Simulation summary

## diamond-cubic Ge (Fd-3m), interstitial Cu, in the growth that favours it most
r²SCAN with HSE06 band edges results
ΔH_f (E_F = E_VBM + E_g/2): 2.01 eV

## MgAlCrO4 spinel (Imma, No. 74)
r²SCAN+U shifted to the HSE06 gap results
refractive index along the a axis at 589 nm: 1.82
n_b(589 nm): 1.88
index of refraction for c-polarized light (589 nm): 1.85

## tetragonal Rh4Ga2Al3 (I4/mmm, No. 139), (103) face
r2SCAN meta-GGA results
specific surface energy: 1.39 J m⁻²

## BeO (P42/mnm)
r2SCAN meta-GGA results
volume: 7.1 Å³ per atom
measured: volume = 6.97 Å³/atom (diffraction)

## Cu3Zn(P2O7)2 (P21/c)
r2SCAN meta-GGA results
volume: 11.1 Å³ per atom

## tetragonal MnPd3Zn4 (P4/mmm, No. 123), -2% (001) biaxial strain
PBEsol+DMFT results
calculated band gap: 0.00 eV

## monoclinic HgAl2GeI8 (C2/m, No. 12)
r²SCAN+rVV10 results
volume: 41.1 Å³ per atom

## monoclinic ZrTi2Se6 (C2/m, No. 12)
r²SCAN+rVV10 results
ω_p: 0.76 eV
v_F,rms: 2.66 ×10⁵ m/s
ρ_0 × λ: 253 ×10⁻¹⁶ Ω m²
smallest principal plasma frequency: 0.30 eV
maximum Drude plasma frequency: 0.91 eV
resistivity–mean free path product along the best axis: 186 ×10⁻¹⁶ Ω m²

## orthorhombic LiGe3P3 (Pmc21, No. 26)
r2SCAN meta-GGA results
C44: 21.2 GPa
C55: 43.8 GPa
C66: 13.2 GPa

## TaNb2C3 (C2/m), dilute Si solute
r2SCAN meta-GGA results
heat of solution of silicon on the carbon sublattice: 3.52 eV
enthalpy of solution of Si substituting for C at the solubility limit: 4.12 eV
relaxation volume of Si on the C site: 10.9 Å3

## tetragonal WFe14Al (P4/mmm, No. 123)
r2SCAN meta-GGA results
minimum Fe–Fe interatomic distance: 2.48 Å
shortest Fe–Al distance: 2.52 Å
shortest W–Fe distance: 2.52 Å

## cubic CaIn2O4 (calcium indium oxide) (Fd-3m, No. 227)
r2SCAN meta-GGA results
single-particle level of the hole polaron measured from the VBM: 1.17 eV
self-trapping energy E_ST of a hole: 0.28 eV

## monoclinic CuMgSi2O6 (C2/c, No. 15)
r2SCAN meta-GGA results
ΔE to next VB (same spin): 0.00 eV

## monoclinic Ba3B6O11F2 (P21, No. 4)
r2SCAN meta-GGA results
frequency of the most intense IR-active phonon: 934 1/cm
highest infrared intensity among the vibrational modes: 1437 km/mol
sum of IR intensities: 17935 km/mol
highest polar LO phonon frequency: 1411 1/cm

## LaAsTe (Pnma), electrons
r²SCAN with spin–orbit coupling results
remark: The undoped crystal's own electrons and holes change the coefficient by 10 μV/K or more up to 10¹⁸ per cm³ at 300 K, up to 10¹⁹ at 600 K and up to 10²⁰ at 900 K, and the second set's often at heavier doping and lower temperature too. Those values hang on the gap, and on giving electrons and holes the same relaxation time. r2SCAN usually makes a gap too narrow. HSE06 gives these bands a gap of 0.39 eV
Seebeck coefficient α for a doping density of 1e+18/cm³ at 600 K: -43 uV/K
Seebeck coefficient α for a doping density of 1e+19/cm³ at 600 K: -178 uV/K
Seebeck coefficient α for a doping density of 1e+20/cm³ at 600 K: -140 uV/K
Seebeck coefficient α for a doping density of 1e+21/cm³ at 600 K: -62 uV/K

## Y2IrPdSi4 (Amm2), 193Ir Mössbauer spectrum
r2SCAN meta-GGA results
δ(Ir) relative to metallic Ir: 0.97 mm/s

## BeTe (P63mc), Sb on Te's site
the study of a defect (r²SCAN+rVV10, along one configuration coordinate) results
defect Huang-Rhys factor S: 4.8
acceptor-related photoluminescence bandwidth (room temperature): 0.31 eV

## rhombohedral In3Ga2As4Sb (R3m, No. 160), +1% (0001) biaxial strain
MACE-MPA-0 (machine-learned potential) results
lowest zone-center optical phonon frequency (negative if imaginary): 28.56 1/cm

## orthorhombic FePtO4 (Cmmm, No. 65)
r²SCAN+U results
C11: 486 GPa
C12: 32.2 GPa
C13: 123 GPa
C22: 305 GPa
C23: 154 GPa
C33: 458 GPa

## RbNb2PSe10 (Pc)
r²SCAN+rVV10 shifted to the HSE06 gap results
calculated onset–gap separation (E_onset − E_gap): 0.05 eV
energy at which direct absorption first reaches 10 per micrometre: 2.88 eV
α_dir(589 nm): 1.8 per μm
maximum theoretical PV efficiency for a 0.5-micrometer-thick absorber (direct absorption only): 23.6 %

## monoclinic CaGaSbO5 (C2/c, No. 15)
r2SCAN meta-GGA results
remark: without LO-TO splitting
highest Γ-point phonon frequency: 832 1/cm

## kesterite-type CZGeS
optB88-vdW results
single-crystal elastic constant C13: 63.21 GPa
single-crystal elastic constant C33: 101.0 GPa
single-crystal elastic constant C44: 43.44 GPa
ν_VRH: 0.318
longitudinal sound speed in the polycrystalline material: 5.277 km/s
speed of sound (shear waves, polycrystal): 2.724 km/s

## monoclinic Pr3Si2O7Cl3 (P21, No. 4)
r2SCAN meta-GGA results
remark: signs depend on the cell's orientation
piezoelectric constant e34: -0.35 C/m2
piezoelectric constant e36: -0.16 C/m2

## film of MoS2 (0001) (P63/mmc) on HfSe2 (0001) (P-3m1)
r²SCAN+rVV10 results
work of separation per unit area: 0.281 J m⁻²
d_min (film–substrate): 3.38 Å
interface dipole: 0.0197 eV